First-principles data

compound & symmetry & case & theory & result & experiment \\
\hline
orthorhombic intermetallic LiCaBi & #62 & - & DFT-r2SCAN & average volume per atom 26 Å^3/atom & - \\
cubic BAs & F-43m & +2.4% biaxial strain in the (111) plane & DFT-PBEsol & m_e* 0.31 m₀ & - \\
monoclinic Bi3Sb3Se4Te5 & #8 & atomically thin sheet, 1 layer & PBE+D3(BJ) & cleavage energy 0.4 J/m^2 & - \\
orthorhombic barium germanide Ba2Ge & #62 & - & DFT-r2SCAN & average volume per atom 39 Å^3/atom & volume = 38.42 Å³/atom (diffraction) \\